tetragonal In3La (No. 139); r²SCAN; spectral reflectance R(λ) at 450 nm: 67 %; spectral reflectance R(λ) at 550 nm: 74 %; spectral reflectance R(λ) at 633 nm: 72 %; spectral reflectance R(λ) at 650 nm: 72 %
orthorhombic CClN (No. 59), P = 4.5 GPa; PBEsol+D3(BJ) (remark: without LO-TO splitting); highest-frequency Γ mode without LO–TO splitting: 2229 cm-1; vs measured: CClN (Pmmn) at ambient pressure: highest zone-centre phonon 2210 cm⁻¹ (polycrystal, 78 K, Raman)
trigonal Mg2SrSb2 (No. 164), La dopant on a Sr site (La_Sr), in the growth limit that most favours this defect; r²SCAN+rVV10 with HSE06 band edges; defect formation energy at the valence band maximum (q = +1): -1.11 eV; defect formation energy at the valence band maximum (q = 0): 0.36 eV
TlAl(SO4)2 (P-3m1), (01-14) surface, ending in 2 O over O, from the bulk band edges; HSE06; surface electron affinity (EA): 1.04 eV
orthorhombic Mo3Al2O12, vacant O site (Va_O), 8d site (0.24, 0.18, 0.49); r²SCAN with HSE06 band edges; zero-phonon energy for hole capture at a centre of charge +1: 2.69 eV; reorganisation energy λ for hole capture by a centre of charge +1: 1.21 eV; mean energy of the phonons coupled to hole capture by a centre of charge +1: 67 meV; classical NMP hole-capture barrier (initial charge state +1): 0.45 eV; emission peak energy for radiative hole capture in charge state +1: 1.48 eV; luminescence band width at 300 K for capture of a hole by the defect with charge +1: 0.72 eV
orthorhombic ZrS3 (No. 63), F dopant on a S site (F_S), 4c site (0, 0.72, 0.25); DD-RSH-CAM; ε(-1/+1) − Ev: 1.80 eV; Ec − ε(-1/+1): 0.30 eV
chalcopyrite BeSiN2; PBEsol on HSE06 bands + spin-orbit coupling; hole mobility perpendicular to the strained plane at 300 K: 66.42 cm2/V·s
C5H5NO3S (P21/c), at 6 GPa; LDA (remark: doubtful); hole effective mass mh* harmonically averaged over directions: 5.024 m₀
monoclinic Zr2N2O (001) (No. 12), 12.2 Å thick film; HSE06; surface electron affinity (EA): 2.95 eV
monoclinic RbH2PO3 (No. 14), C dopant on an O site (C_O), reduced coordinates (0.33, 0.13, 0.76), position 4e; r²SCAN with HSE06 band edges; number of unpaired electrons in the +2 charge state: 0.00; number of unpaired electrons in the +1 charge state: 1; number of unpaired electrons in the 0 charge state: 0.00; number of unpaired electrons in the -1 charge state: 1; number of unpaired electrons in the -2 charge state: 0.00
orthorhombic MoTi2 (No. 63); GGA-PBEsol; lowest optical-branch frequency at the BZ center (negative for an imaginary mode): 116.1 cm-1
orthorhombic AlZnCaSr (No. 38); r²SCAN; average volume per atom: 30.0 Å3/atom
orthorhombic Rh7Cr3 (011) (No. 38); r²SCAN; surface formation energy: 2.51 J m-2
LiH2PO3 (Pna21), (010) surface, ending in H over H (out of Li2H2), PO, O, O, H, Li2H (out of Li2H2) and O, from the bulk band edges; HSE06; E_vac − E_VBM: 7.65 eV
rhombohedral BiBa3NaO6 (No. 167); r²SCAN; shortest Bi–O distance: 2.13 Å; shortest Na–O distance: 2.48 Å; shortest Ba–O distance: 2.64 Å
monoclinic ordered Ba0.75Sr0.25Ag (No. 6); r²SCAN; average partial charge on barium by Bader partitioning: 1.09 e; average partial charge on strontium by Bader partitioning: 1.26 e; average partial charge on silver by Bader partitioning: -1.14 e
rhombohedral AuAgF6 (No. 148); r²SCAN + spin-orbit coupling (remark: The undoped crystal's own electrons and holes change the coefficient by 10 μV/K or more up to 10¹⁸ per cm³ at 600 K and up to 10¹⁹ at 900 K, and the second set's often at heavier doping and lower temperature too. Those values hang on the gap, and on giving electrons and holes the same relaxation time. r2SCAN usually makes a gap too narrow. HSE06 gives these bands a gap of 1.39 eV); intrinsic a-axis thermopower at 600 K: 213 μV K⁻¹; intrinsic a-axis thermopower at 900 K: 105 μV K⁻¹; Seebeck coefficient along c at zero doping and T = 600 K: 73 μV K⁻¹; Seebeck coefficient along c at zero doping and T = 900 K: 24 μV K⁻¹
rhombohedral Ni3TeO6 (No. 146); r²SCAN+U; specific heat c at T = 300 K: 0.476 J/(g K)
tetragonal AuPd6Ta (No. 123); r²SCAN; average partial charge on tantalum by Bader partitioning: 1.69 e; average partial charge on palladium by Bader partitioning: -0.24 e; average partial charge on gold by Bader partitioning: -0.24 e
monoclinic BaN6 (No. 11); BLYP; calculated bandgap energy: 3.82 eV
LaY2SnN (P4/mmm); r²SCAN; average partial charge on lanthanum by Bader partitioning: 1.25 e; average partial charge on yttrium by Bader partitioning: 1.49 e; average partial charge on tin by Bader partitioning: -2.21 e; average partial charge on nitrogen by Bader partitioning: -2.02 e
a-HfO2/W3Si interface; r²SCAN with HSE06 band edges (remark: a learned potential made the glass; doubtful); hole injection barrier: 3.835 eV
tetragonal BiSbOS2 (No. 129); r²SCAN+D3(BJ); cell parameter a: 3.890 Å; lattice parameter c: 13.70 Å; calculated density: 6.580 g cm⁻³; mean distance to the closest neighbouring atom: 2.440 Å; shortest O–X distance (X in the first shell): 2.324 Å; longest O bond length in the first coordination shell: 2.324 Å
triclinic As2OSeS (No. 1), -0.8% biaxial strain parallel to (010); r²SCAN+D3(BJ); lowest optical-branch frequency at the BZ center (negative for an imaginary mode): 47.40 cm-1
monoclinic NaGeNbO5 (No. 14); r²SCAN; Pugh ratio (K/G): 1.80; longitudinal sound velocity vL: 5.70 km/s; sound velocity vT (shear mode): 3.22 km/s; average elastic wave velocity vm: 3.58 km/s; Debye characteristic temperature: 455 K; κL,min: 1.2 W/mK
crystalline RhW on amorphous HfO2 with 7 O/nm² between them; r²SCAN (remark: a learned potential made the glass; this method failed its lab check); gate electrode EWF: 5.333 eV
monoclinic SbTeSe (No. 12); r²SCAN+rVV10; IE (monolayer): 4.62 eV; depth of the monolayer conduction band minimum below the vacuum level: 3.55 eV; overall nucleus-to-nucleus thickness of the 2D sheet: 2.56 Å; bulk interlayer spacing: 5.83 Å; minimum interatomic separation between neighbouring layers: 3.37 Å
PdRh2Te4 (C2/m); r²SCAN; DOS at EF with SOC: 0.46 per eV per atom
rhombohedral OsRaF6 (No. 166); r²SCAN; mean Os spin moment together with the spin it induces in its surroundings: 2 Bohr magnetons
tetragonal YGe2TaO8 (No. 119); HSE06 (remark: doubtful: it includes the strain energy of another functional's geometry); formation energy: -2.51 eV/atom
rhombohedral ScAsO3 (No. 160), at T = 300 K; r²SCAN; lattice thermal conductivity: 12 W/mK; lattice thermal conductivity κ_pure of isotopically pure material: 12 W/mK; phonon thermal conductivity κph in grains of size 100 nm: 6.2 W/mK; phonon thermal diffusivity Dph: 5.6 mm²/s; volumetric heat capacity at constant volume: 2.18 MJ/(m³ K); anharmonic phonon line width in % of frequency (heat-capacity-weighted average): 2.0
orthorhombic Al5Ru6Zr (No. 71); r²SCAN (remark: metallic, and in good metals electrons carry most of the heat); Pugh ratio (K/G): 2.06; longitudinal sound velocity vL: 6.53 km/s; sound velocity vT (shear mode): 3.54 km/s; average elastic wave velocity vm: 3.96 km/s; Debye characteristic temperature: 489 K; κL,min: 1.3 W/mK